Simulation summary

crystal  symmetry  case  theory  remark  result  expt.
Sn4GaCs3  #59  -  r2SCAN meta-GGA  -  energy above hull 30 meV/atom; cohesive energy 2.55 eV/atom; states at Fermi level 0.39 per eV per atom; unenhanced Sommerfeld coefficient 7.36 mJ/(mol K²); density 4.58 g/cm³; formation energy with spin-orbit coupling -0.307 eV/atom  -
Pt3Fe  #65  -  r2SCAN meta-GGA  -  energy above hull 79 meV/atom; cohesive energy 5.65 eV/atom; states at Fermi level 0.70 per eV per atom; unenhanced Sommerfeld coefficient 6.64 mJ/(mol K²); density 18.07 g/cm³; formation energy with spin-orbit coupling -0.200 eV/atom  Pt3Fe (Pm-3m): formation enthalpy = -82.6 kJ/mol; Pt3Fe (isoferroplatinum, Pm-3m): density = 18.41 g/cm³ (calculated from X-ray cell)
HfNiAs2  -  thin film exposing the (001) face, thickness: approx. 13 Å, indexing: ordered cell, substitution: P for outermost As  PBEsol+DMFT  -  electronic heat capacity coefficient γ 3.984 mJ/(mol K²)  -
Ca5N2Se2  #12  -  r2SCAN meta-GGA  -  vibrational entropy (50 K) 22.5 J/(mol K); vibrational entropy (100 K) 79.2 J/(mol K); vibrational entropy (200 K) 184.5 J/(mol K); vibrational entropy (298 K) 261.9 J/(mol K); vibrational entropy (600 K) 410.4 J/(mol K); vibrational entropy (1000 K) 522.9 J/(mol K)  -
InPdZr  #194  -  r2SCAN meta-GGA  -  energy above hull 34 meV/atom; cohesive energy 4.71 eV/atom; states at Fermi level 0.50 per eV per atom; unenhanced Sommerfeld coefficient 3.54 mJ/(mol K²); density 9.12 g/cm³  -
SrMnC2O6  #148  -  PET-OMat, harmonic, at constant volume, on a structure that the potential relaxed and DFT didn't  -  harmonic heat capacity at 298 K by a learned potential 164 J/(mol K)  -
non-crystalline Hf0.57Al0.23Mg0.2Ox  -  -  r2SCAN+rVV10  a learned potential made the glass  vibrational entropy at 300 K 2.19 k_B per atom; zero-point energy 73.2 meV/atom  -
Mg2Rh5SnSi2  P4/mbm  -  r2SCAN meta-GGA  -  energy above hull 12 meV/atom; cohesive energy 5.07 eV/atom; states at Fermi level 0.24 per eV per atom; unenhanced Sommerfeld coefficient 5.5 mJ/(mol K²); density 8.03 g/cm³; formation energy with spin-orbit coupling -0.743 eV/atom  -
RhMg2B6  #55  -  r2SCAN meta-GGA  -  energy above hull 0.0 meV/atom; cohesive energy 5.41 eV/atom; states at Fermi level 0.07 per eV per atom; unenhanced Sommerfeld coefficient 1.44 mJ/(mol K²); density 4.28 g/cm³  -
Au11MgSr  #12  -  r2SCAN meta-GGA  -  energy above hull 34 meV/atom; cohesive energy 3.48 eV/atom; states at Fermi level 0.24 per eV per atom; unenhanced Sommerfeld coefficient 7.3 mJ/(mol K²); density 15.1 g/cm³; formation energy with spin-orbit coupling -0.315 eV/atom  -
CsO3  #14  -  r2SCAN meta-GGA  -  isochoric heat capacity (50 K) 44.0 J/(mol K); isochoric heat capacity (100 K) 63.6 J/(mol K); isochoric heat capacity (200 K) 74.4 J/(mol K); isochoric heat capacity (298 K) 80.8 J/(mol K); isochoric heat capacity (600 K) 92.0 J/(mol K); isochoric heat capacity (1000 K) 96.4 J/(mol K)  -
V2P  #62  -  r2SCAN meta-GGA  -  vibrational entropy (50 K) 2.1 J/(mol K); vibrational entropy (100 K) 13.2 J/(mol K); vibrational entropy (200 K) 41.7 J/(mol K); vibrational entropy (298 K) 65.1 J/(mol K); vibrational entropy (600 K) 113.1 J/(mol K); vibrational entropy (1000 K) 150.3 J/(mol K)  -
Co2CsS2  #139  -  r2SCAN meta-GGA  -  energy above hull 46 meV/atom; cohesive energy 3.93 eV/atom; states at Fermi level 0.45 per eV per atom; unenhanced Sommerfeld coefficient 5.25 mJ/(mol K²); density 5.03 g/cm³  -
Zr2TiHfO2  #8  -  PBEsol+DMFT  -  electronic heat capacity coefficient γ 4.956 mJ/(mol K²)  -
In6Mg5Ca  #71  -  r2SCAN meta-GGA  -  energy above hull 42 meV/atom; cohesive energy 2.29 eV/atom; states at Fermi level 0.39 per eV per atom; unenhanced Sommerfeld coefficient 11.0 mJ/(mol K²); density 4.99 g/cm³  -
SrCuScSe2S  Cmcm  -  r2SCAN meta-GGA  -  vibrational entropy (50 K) 22.2 J/(mol K); vibrational entropy (100 K) 73.8 J/(mol K); vibrational entropy (200 K) 155.4 J/(mol K); vibrational entropy (298 K) 210.6 J/(mol K); vibrational entropy (600 K) 312.0 J/(mol K); vibrational entropy (1000 K) 387.6 J/(mol K)  -
non-crystalline Ca0.36B0.35Al0.29Ox  -  -  r2SCAN+rVV10  a learned potential made the glass  vibrational entropy at 300 K 1.94 k_B per atom; zero-point energy 94.8 meV/atom  -
V3B4  #71  -  r2SCAN, harmonic, at constant volume  -  harmonic heat capacity at 298 K by r2SCAN 109.2 J/(mol K)  heat capacity = 119.01 J/(mol K) (298 K)
Al3Pd2Sc  #191  -  r2SCAN meta-GGA  -  energy above hull 47 meV/atom; cohesive energy 4.64 eV/atom; states at Fermi level 0.38 per eV per atom; unenhanced Sommerfeld coefficient 5.40 mJ/(mol K²); density 5.65 g/cm³  -
PdY6Se2S3  #12  -  r2SCAN meta-GGA  -  energy above hull 27 meV/atom; cohesive energy 5.50 eV/atom; states at Fermi level 0.46 per eV per atom; unenhanced Sommerfeld coefficient 13.1 mJ/(mol K²); density 5.46 g/cm³  -
TiTa2Mg2  #139  -  PBEsol+DMFT  -  electronic heat capacity coefficient γ 12.975 mJ/(mol K²)  -
AlZn2Ag4Ca  #166  -  r2SCAN meta-GGA  -  energy above hull 115 meV/atom; cohesive energy 2.61 eV/atom; states at Fermi level 0.30 per eV per atom; unenhanced Sommerfeld coefficient 5.60 mJ/(mol K²); density 7.03 g/cm³  -
non-crystalline Hf0.47Zr0.28Ta0.13Al0.12Ox  -  -  r2SCAN+rVV10  a learned potential made the glass  vibrational entropy at 300 K 2.30 k_B per atom; zero-point energy 70.9 meV/atom  -
Co2Ni2AgAl5  P2/m  at 6 GPa  PBEsol+DMFT  -  electronic heat capacity coefficient γ 15.47 mJ/(mol K²)  -
Ni4Au  R-3m  at 2 GPa  PBEsol+DMFT  -  electronic heat capacity coefficient γ 127.30 mJ/(mol K²)  -
Au2Pd3Ti3  #123  -  r2SCAN meta-GGA  -  energy above hull 40 meV/atom; cohesive energy 4.72 eV/atom; states at Fermi level 0.71 per eV per atom; unenhanced Sommerfeld coefficient 13.36 mJ/(mol K²); density 11.14 g/cm³; formation energy with spin-orbit coupling -0.586 eV/atom  -
Cu4Al in which Zn and Sb respectively replace 6 of 16 Cu and 1 of 4 Al atoms  -  -  r2SCAN meta-GGA  it fails the test of stability  volume change on forming from the elements -2.36 %; heat of formation -0.0456 eV/atom; energy above competing phases 0.12 eV/atom  -
Hf8NiIr3  C222  -  r2SCAN meta-GGA  -  energy above hull 57 meV/atom; cohesive energy 7.05 eV/atom; states at Fermi level 0.93 per eV per atom; unenhanced Sommerfeld coefficient 26.4 mJ/(mol K²); density 14.75 g/cm³; formation energy with spin-orbit coupling -0.647 eV/atom  -
Al5Rh2Ta  #139  -  PBEsol+DMFT  -  electronic heat capacity coefficient γ 3.272 mJ/(mol K²)  -
ZnMnSc2  #123  -  r2SCAN meta-GGA  -  energy above hull 41 meV/atom; cohesive energy 3.41 eV/atom; states at Fermi level 0.91 per eV per atom; unenhanced Sommerfeld coefficient 8.56 mJ/(mol K²); density 4.60 g/cm³  -
In2AgTe3  #44  -  r2SCAN+rVV10  -  energy above hull 100 meV/atom; cohesive energy 2.93 eV/atom; states at Fermi level 0.23 per eV per atom; unenhanced Sommerfeld coefficient 3.30 mJ/(mol K²); density 5.87 g/cm³; formation energy with spin-orbit coupling -0.258 eV/atom  -
VMoNi  P4/nmm  -  r2SCAN meta-GGA  -  energy above hull 61 meV/atom; cohesive energy 5.10 eV/atom; states at Fermi level 0.70 per eV per atom; unenhanced Sommerfeld coefficient 4.98 mJ/(mol K²); density 8.68 g/cm³  -